{"formula": "Hf (P63/mmc): Activation energy for diffusion of interstitial nitrogen in hcp α-Hf, from an Arrhenius fit at 823-1123 K with D0 = 5.5e-7 m2/s (±1 kJ/mol; positive is the barrier to migration, per mole of N)", "source": "measured", "value [kJ/mol]": 228}